[r²SCAN] KSb(PO4)2 in No. 148: density = 3.47 g/cm³, energy above competing phases = -22 meV/atom, cohesive energy = 4.92 eV/atom
[MACE-MPA-0 (machine-learned potential)] Cu2GaAlO4 in No. 164, neutral vacancy on the Cu sublattice, 32-atom supercell at -1.2% equibiaxial strain parallel to (0001), pure elements as reservoirs: formation energy = 0.7 eV
[r²SCAN] Si co-doped with In (10^18 cm⁻³) and Sb (10^19.8 cm⁻³) and grown at 900 °C: log10 of the holes per cm³ = 7.100, log10 of the compensating charge per cm³ = 19.8, log10 of the solubility per cm³ = 14.56, supersaturation = 0.402 eV
[r²SCAN] Pd3Bi in No. 82: formation energy = -0.2 eV per atom
[PET-MAD-S 1.6 (machine-learned potential)] rutile SnO2 in No. 136, -1.6% biaxial strain parallel to (001): energy relative to the unstrained cell = 6.338 meV/atom, mean in-plane stress, positive in tension = -5.384 GPa
[PBEsol] 2H-Ge: volume = 23 Å³ per atom; vs measured: Ge (Fd-3m): volume = 22.64 Å³/atom (298 K, diffraction)
[r²SCAN] Mg3In in No. 194: density of states within about 0.4 eV of the Fermi level = 0.392 states/eV per atom
[r²SCAN] ZnICl in No. 36: volume = 33 Å³ per atom
[HSE06+D3] AgAuBr2 in No. 49: magnetic moment = 0.0 μB per atom
[r²SCAN+rVV10] TlAlSe2 in No. 140: magnetic moment = 0.0 μB per atom
[r²SCAN+U] Ba4Fe3O10 in Cmce: volume = 14 Å³ per atom
[r²SCAN] Cr5BeB4 in No. 83: volume = 8 Å³ per atom
[r²SCAN] ZrNb6 in No. 166: magnetic moment = 0.0 μB per atom
[HSE06] ThNF in No. 166: computed least direct gap = 3.27 eV, density = 9.40 g/cm³, energy above competing phases = -129 meV/atom; vs measured: band gap = 3.0 eV (approximate experimental value)
[r²SCAN] Cu2Si2PN5 in No. 36: magnetic moment = 0.0 μB per atom
[HSE06+D3] MgSO3 in No. 148: volume = 12 Å³ per atom
[r²SCAN] Heusler ScPd2Al in No. 225: formation energy = -1.0 eV per atom
[r²SCAN] K3AsS4 in No. 217: formation energy = -1.0 eV per atom
[PBEsol] NaLi2As in Fm-3m: lowest optical phonon at the zone centre (negative if imaginary) = 154.5 cm⁻¹, mean electronic relative permittivity = 7.936, mean lattice thermal conductivity at 300 K = 4.631 W/(m K), mean lattice thermal conductivity at 300 K with a single isotope of each element = 4.721 W/(m K), long-wavelength refractive index (mean over directions) = 2.817, birefringence (extraordinary less ordinary index) = 0.000
[r²SCAN+rVV10] YAuSe2 in No. 58: formation energy = -1.3 eV per atom
[PBE] MgPb3S4 in No. 221 (remark: doubtful: it includes the strain energy of another functional's geometry): energy of mixing from PbS and MgS in the Fm-3m structure = 114.5 meV/atom
[PBE+D3(BJ)] In6Se3Te2S in No. 8, ultrathin sheet, 1L: mean distance to the nearest neighbour = 2.658 Å, height between the outermost atoms = 5.578 Å, lattice constant a = 7.091 Å
[PBEsol] PbCdSe2 in No. 166 (remark: without LO-TO splitting): highest zone-center phonon = 152 cm⁻¹
[a calculation of effective masses (r²SCAN on HSE06's structure, without spin-orbit coupling)] Zn2As3Br in No. 15: hole mass in the lightest direction = 0.45 mₑ, hole mass in the heaviest direction = 1.01 mₑ, holes' distance to the next band at their edge = 0.51 eV, electrons' least distance to the next band, among the states near their edge = 0.81 eV, holes' least distance to the next band, among the states near their edge = 0.22 eV, mean mass of the heavier carrier in r2SCAN = 0.72 mₑ